- Y$_{2}$IrSi$_{3}$ [#69]: r2SCAN meta-GGA bulk modulus B 118 GPa
- SrB$_{2}$PbS$_{6}$ [#148]: MACE-MPA-0 (machine-learned potential) bulk modulus B 34 GPa
- CaCdSiS4 [Ama2]: r2SCAN+rVV10 bulk modulus B 46 GPa
- perovskite manganese metatitanate: r2SCAN+U bulk modulus B 205 GPa; vs experiment: bulk modulus 227 GPa (perovskite (MnTiO3-III), single crystal, high-pressure phase, extrapolated to zero pressure, diamond-anvil single-crystal XRD)
- YSc2S3 [P-3m1]: MACE-MPA-0 (machine-learned potential) bulk modulus B 94 GPa
- RbGaAsH [P63mc]: HSE06 hybrid DFT bulk modulus B 35 GPa
- PaCmFe$_{4}$ [#164]: r2SCAN meta-GGA bulk modulus B 104 GPa
- SrNi$_{2}$O$_{4}$ [#11]: r2SCAN+U bulk modulus B 130 GPa
- Mg3In2F8 [C2/m]: r2SCAN+rVV10 bulk modulus B 23 GPa
- Zr$_{4}$CSb$_{2}$P [#164]: r2SCAN meta-GGA bulk modulus B 131 GPa
- ZrFeIn$_{5}$ [#123]: r2SCAN meta-GGA bulk modulus B 80 GPa
- Mg$_{2}$ScBiO$_{6}$ [#146]: MACE-MPA-0 (machine-learned potential) bulk modulus B 142 GPa
- Sr$_{3}$Ti$_{2}$O$_{6}$ [#44]: r2SCAN meta-GGA bulk modulus B 132 GPa
- La$_{3}$Ni$_{4}$Si$_{2}$ [#12]: r2SCAN meta-GGA bulk modulus B 81 GPa
- YAl2BO6 [P21/c]: r2SCAN meta-GGA bulk modulus B 187 GPa
- molybdenum diphosphide [#36]: r2SCAN meta-GGA bulk modulus B 182 GPa; vs experiment: bulk modulus 238 GPa (equation-of-state fit to compression data)
- SrCa2As2 [P-3m1]: r2SCAN meta-GGA bulk modulus B 40 GPa
- CdZn$_{4}$SeTe$_{4}$ [#44]: Stillinger-Weber (force field) bulk modulus B 54 GPa
- MnCr2TaO8 [Cmmm]: r2SCAN+U bulk modulus B 229 GPa
- SrCaAu$_{2}$ [#38]: DFT (PBEsol) bulk modulus B 48 GPa
- La3ZnN3 [P4/mmm]: r2SCAN meta-GGA bulk modulus B 113 GPa
- C$_{18}$H$_{10}$Se$_{2}$ [#14]: rVV10 bulk modulus B 15 GPa
- Cs$_{3}$InP$_{2}$ [#72]: DFT (PBEsol) bulk modulus B 16 GPa
- NbV$_{3}$O$_{8}$ [#8]: r2SCAN+U bulk modulus B 166 GPa